Simulation summary

| Formula | Symmetry | Case | Functional | Remark | Result | lab value |
|---|---|---|---|---|---|---|
| ZrHf5N5 | C2/m | - | r²SCAN | - | formation energy -1.75 eV/atom | - |
| SrNiC2 | Amm2 | - | r²SCAN | - | effective mass of holes in the c direction 0.73 m_0; hole effective mass along a 3.0 m_0; hole effective mass along [010] 4.2 m_0 | - |
| cotunnite-type stannous chloride | - | - | r2SCAN+rVV10 | - | C11 33.9 GPa; C12 23.8 GPa; C13 6.7 GPa; C22 44.0 GPa; C23 18.1 GPa; C33 29.4 GPa | - |
| ZnLa2BaO5 | I4/mcm | nitrogen replacing oxygen (NO), site 16l at 0.15 0.65 0.37 | r2SCAN with HSE06 band edges | further charges may be stable | acceptor ionization energy (0/-) 1.75 eV; E_CBM - E(0/-) 2.90 eV | - |
| CuDy2Ge4O12 | P-1 | - | r2SCAN+U | - | mean Bader basin volume V_Bader of Dy 13.5 Å^3; mean Bader basin volume V_Bader of Cu 10.5 Å^3; mean Bader basin volume V_Bader of Ge 7.8 Å^3; mean Bader basin volume V_Bader of O 15.1 Å^3 | - |
| LuZn3P3 | P63/mmc | - | r²SCAN | - | mean Bader basin volume V_Bader of Lu 14.2 Å^3; mean Bader basin volume V_Bader of Zn 14.2 Å^3; mean Bader basin volume V_Bader of P 25.2 Å^3 | - |
| ZnCu2Ir | P4/mmm | - | r²SCAN | - | bulk modulus 198 GPa | - |
| MgTaCo4Ga2 | P4/mmm | - | r²SCAN | - | formation energy -0.22 eV/atom | - |
| CaSrSi | Pnma | strontium vacancy (VSr), in the growth that favours it most | r2SCAN with HSE06 band edges | further charges may be stable | defect formation enthalpy with the Fermi energy at midgap 2.00 eV | - |
| magnesium antimonide | C2/m | - | r2SCAN+rVV10 | - | elastic shear modulus 16.8 GPa; Young's modulus of elasticity 44.5 GPa; transverse contraction ratio 0.32; ρ 3.90 g/cm3; bulk modulus of elasticity 40.8 GPa; elastic anisotropy (universal index) 2.9 | Mg3Sb2 (P-3m1): shear modulus 15.7 GPa (resonant ultrasound spectroscopy), Young's modulus 41 GPa (approximate value), density 3.99 g/cm³, bulk modulus 36.4 GPa (resonant ultrasound spectroscopy) |
| AlF3 | Im-3 | - | r²SCAN | - | mean atomic volume 11.0 A^3/atom | AlF3 (R-3c): volume 10.90 Å³/atom (diffraction) |
| Cu2Pd3Se8 | C2/m | - | r²SCAN | - | computed bandgap 0.00 eV | - |
| wurtzite beryllium oxide | - | oxygen-vacancy-assisted migration of oxygen-site chlorine, charge state +3 | HSE06 | The guest and the vacancy have formal charges of one sign, so they may repel, and be kept together only by the definition | ΔE_m for migration in the (0 0 1) plane 2.46 eV; peak energy of the highest guest-atom jump 1.29 eV | - |
| CeAgRbF6 | P312 | - | r²SCAN | - | bulk modulus 20 GPa | - |
| YBaS2 | R-3m | - | r2SCAN+rVV10 | - | electronic DOS at the Fermi energy 0.36 per eV per atom | - |
| BiIn3S4 | Cc | interstitial Bi, in the growth that favours it most | r2SCAN+rVV10 with HSE06 band edges | further charges may be stable | defect formation enthalpy with the Fermi energy at midgap 1.01 eV | - |
| LuRaSi4N7 | P6_3mc | - | r²SCAN | - | electron density-of-states effective mass 0.46 m_0; N_c at 300 K 7.7e+18 cm⁻³; E_CB2 − E_CB1 0.19 eV; hole mass 2.3 m_0; hole density-of-states effective mass 6.3 m_0; effective DOS N_v (T = 300 K) 3.9e+20 cm⁻³ | - |
| Al7Cu5Zr | C2 | neutral aluminum vacancy (VAl) (next to 7 Al, 6 Cu and 1 Zr), 26-atom cell | HSE06 | - | D(E) averaged from about 0.4 eV below to about 0.4 eV above E_F 0.249 states/eV per atom | - |
| AlCoRuMn | F-43m | - | PBEsol | - | Debye temperature from elastic constants 478.3 K | - |
| ordered ZnS0.6Te0.4 | I-4m2 | - | PBEsol | - | electron effective mass 0.12 m_0 | - |
| Sn2RhCa | - | slab model of the (001) surface, about 15 Å thick, with In for the outermost Sn | rVV10 | - | electron work function 4.15 eV | - |
| Pb6Tl2ThBa3 | P-3m1 | - | r2SCAN+rVV10 | - | bulk modulus 39 GPa | - |
| Sn2Ca6NH | Fm-3m | at 300 K | r²SCAN | - | upper cut-off frequency enclosing 50% of the integrated spectral thermal conductivity κ(ω) for 100 nm grains 68 1/cm; upper cut-off frequency enclosing 90% of the integrated spectral thermal conductivity κ(ω) for 100 nm grains 181 1/cm | - |
| ordered Rb0.5Li0.5LuO2 | Cmcm | - | r2SCAN shifted to the HSE06 gap | - | RI (long-wavelength limit) 1.87; ε_∞ 3.48; 589 nm refractive index 1.89; long-wavelength birefringence 0.032; refractive-index anisotropy at 589 nm 0.035; reciprocal dispersive power 47 | - |
| ZnCr2Sc | P4/mmm | - | r²SCAN | - | ρ 5.54 g/cm3; decomposition energy ΔE_d (compound minus competing phases) 217 meV per atom; E_coh per atom 3.10 eV/atom; electronic density of states at the Fermi level N(E_F) 0.54 per eV per atom | - |
| AlPSiS | - | isolated sheet | GAM | - | computed widest DOS gap near the Fermi level E_F 2.291 eV; computed energy of the lowest unoccupied state relative to the highest occupied state 2.291 eV | - |
| K2NiNp3O12 | P-1 | - | r2SCAN+U | - | mean atomic volume 17.4 A^3/atom | - |
| Lu2Mo3O12 | Pbcn | Mg on Lu's site, in the growth that favours it most | r2SCAN with HSE06 band edges | - | defect formation energy at the valence band maximum (q = +1) 1.47 eV; defect formation energy at the valence band maximum (q = 0) 2.12 eV; defect formation energy at the valence band maximum (q = -1) 3.61 eV | - |
| B1 MgO(100) deposited on cubic GaN(100) | - | - | r2SCAN+rVV10 | - | work of interfacial separation 1.33 J/m2; shortest film–substrate distance 1.91 angstrom; interfacial dipole shift -1.23 eV | - |
| C14H14O3 | P-1 | - | r2SCAN+rVV10 | - | conduction-band effective mass at 6° from the a axis 5.1 m_0; conduction-band effective mass at 8° from the normal to the (001) plane 13 m_0 | - |
| SnSiS3 | P2_1/c | - | r2SCAN+rVV10 and r2SCAN | - | electron Fröhlich coupling constant 2.25; electron polaron binding energy 57 meV; electron-polaron mass m_pol 1.4 m_0; hole Fröhlich coupling constant 2.81; binding energy of the hole polaron 73 meV; average ħω_LO 25 meV | - |
| Ga2Y | P6/mmm | - | r²SCAN | - | net spin moment 0.00 Bohr magnetons per atom | - |